Computed values

| compound | symmetry | system | functional | remark | result | observed |
|---|---|---|---|---|---|---|
| Rb-Au-Sn compound Rb2AuSn | P-4m2 | - | DFT-r2SCAN | - | total magnetic moment per atom 0.00 μB per atom | - |
| LiTiNiAl | I-4m2 | - | DFT-PBE | - | formation energy from the elements -0.40 eV atom⁻¹ | - |
| MnSeO3 (manganese selenite) | Cc | - | r²SCAN+U | - | crystallographic density D_x 4.60 g cm⁻³ | - |
| KZnSb (potassium zinc antimonide) | P63/mmc | - | DFT-PBEsol | without LO-TO splitting | highest optical phonon frequency at Γ 210 cm-1 | - |
| Ga2CaGe2O8 | P-1 | - | DD-r²SCANH with spin-orbit coupling | - | bandgap difference (lowest direct − fundamental, DD-r2SCANH) 0.00 eV | - |
| KO2 (potassium dioxide) | C2/c | - | DFT-r2SCAN | - | crystallographic density D_x 2.05 g cm⁻³; decomposition energy (negative if stable) 56 meV atom⁻¹; cohesive energy per atom 3.07 eV atom⁻¹ | KO2 (I4/mmm): density = 2.16 g/cm³ (298 K) |
| Y-Re-Tc compound Y2ReTc3 | P63/mmc | - | DFT-r2SCAN | - | theoretical VBM–CBM gap 0.00 eV | - |
| Pd-Hg-Cd compound PdHgCd2 | I4/mmm | - | DFT-PBE | - | total magnetic moment per atom 0.00 μB per atom | - |
| Ba4CoO5 (barium cobalt oxide) | P4/nmm | double counting: following, kelvin: 600 | PBEsol+DMFT at 600 K | - | magnetic-ion PDOS normalized to the total DOS at the poorer DMFT gap edge (0 when the gap is absent or determined by a wide band) 0.0 % | - |
| LiAg2RhF6 (lithium silver rhodium fluoride) | R-3 | - | DFT-r2SCAN | - | formation energy from the elements -1.86 eV atom⁻¹ | - |
| LiMnAsO4 (lithium manganese arsenate) | Cmcm | - | r²SCAN+U | - | crystallographic density D_x 4.22 g cm⁻³; decomposition energy (negative if stable) -7 meV atom⁻¹ | - |
| ordered Si0.5Sn0.5 | R-3m | - | DFT-r2SCAN | - | density of states within about 0.4 eV of the Fermi energy 0.211 states/eV per atom | - |
| ordered CsHgI2.5Br0.5 | P1 | - | DFT-HSE06 | - | theoretical smallest valence-to-conduction band separation at the same k-point 2.83 eV | - |
| ThOs3C | Pm-3m | - | DFT-r2SCAN | - | crystallographic density D_x 17.72 g cm⁻³; decomposition energy (negative if stable) 257 meV atom⁻¹; cohesive energy per atom 7.53 eV atom⁻¹; density of states at the Fermi level 0.28 per eV per atom | - |
| HfTaC2 (hafnium tantalum carbide) | P-6m2 | - | MACE-MPA-0 (machine-learned potential) | - | bulk modulus B 255 GPa | - |
| ZrWAlC | P-6m2 | - | DFT-PBEsol | doubtful: the k-mesh, or the interpolation on it, may be too coarse | EPC constant λ 0.745 | - |
| Sm-Zn compound SmZn5 | F-43m | - | DFT-PBE | - | formation energy from the elements -0.14 eV atom⁻¹ | - |
| Pd (palladium) | Fm-3m | +1.2% axial strain in the [001] direction | DFT-PBEsol | - | theoretical VBM–CBM gap 0.00 eV | unstrained Pd (Fm-3m): band gap = 0 eV (a metal, no gap) |
| Ra2Pt | R-3m | wavelength: 633, thickness: 10 | DFT-r2SCAN | - | chroma 10; solar absorptivity of a planar surface 56 %; visible light transmittance of a film 10 nm thick 57 %; photon-energy span of the hyperbolic band 0.00 eV; 633 nm reflectivity contrast between light polarizations 0 points | - |
| WKB3O8 | P1 | - | DD-r²SCANH with spin-orbit coupling | - | bandgap difference (lowest direct − fundamental, DD-r2SCANH) 0.31 eV | - |
| RuIrVO6 (ruthenium iridium vanadium oxide) | P42nm | - | DFT-r2SCAN | - | energy by which FM order is favored over the best competing order 27 meV per magnetic atom | - |
| GaAsO4 (gallium orthoarsenate) | C2221 | - | DFT-HSE06 | - | average volume per atom 15.8 Å^3/atom | GaAsO4 (P3121): volume = 13.63 Å³/atom (293 K, diffraction) |
| LiBF4 (lithium fluoroborate) | Cmcm | - | r²SCAN+rVV10 | - | lowest Γ-point optical vibrational wavenumber 113 cm-1; highest Γ-point phonon frequency including LO–TO splitting 1216 cm-1 | - |
| anatase-type stannic oxide | I41/amd | constrained to the ZrO2 lattice | DFT-PBE | - | theoretical VBM–CBM gap 0.69 eV | unstrained SnO2 (P42/mnm): band gap = 3.59 eV |
| Ba3Y2Fe3O12 | P1 | - | r²SCAN+U | - | theoretical smallest valence-to-conduction band separation at the same k-point 1.08 eV | - |
| ordered Mg0.75Zn0.25O(110) | P4/mmm | slab thickness = 6.3 Å | DFT-PBEsol | - | E_vac − E_CBM 2.49 eV | - |
| La4CuFe3O12 (lanthanum copper iron oxide) | P-1 | - | PBE+U | - | total magnetic moment per atom 0.15 μB per atom | - |
| HfSiC2 | P3m1 | -2.4% axial strain in the [1-100] direction | PBEsol on HSE06 bands + SOC | - | hole mobility μ_h at 300 K (averaged over directions) 81.50 cm²/(V s); hole mobility along the stress direction at 300 K 108.5 cm²/(V s); mean hole mobility transverse to the applied stress at 300 K 68.02 cm²/(V s) | - |
| Fe-Rh compound Fe3Rh | Fm-3m | - | DFT-PBEsol | - | intrinsic (phonon-limited) resistivity along the easy transport direction at 300 K 7.35 μΩ-cm; average phonon-limited current spin polarization 74 %; magnitude of the mean phonon-limited current spin polarization 74 %; maximum spin polarization of the phonon-limited current over all directions 74 % | - |
| Nb2Hf2C3 | I4/mmm | - | DFT-PBEsol | - | theoretical VBM–CBM gap 0.00 eV | - |
| delta-tungsten carbide | - | +1.2% axial strain in the [0001] direction | DFT-PBEsol | - | average volume per atom 10.4 Å^3/atom | unstrained WC (P-6m2): volume = 10.38 Å³/atom (diffraction) |
| Sr3MnN3 (strontium manganese nitride) | P63/m | - | DFT-r2SCAN | - | crystallographic density D_x 4.49 g cm⁻³; decomposition energy (negative if stable) -35 meV atom⁻¹; cohesive energy per atom 4.17 eV atom⁻¹; density of states at the Fermi level 0.45 per eV per atom | - |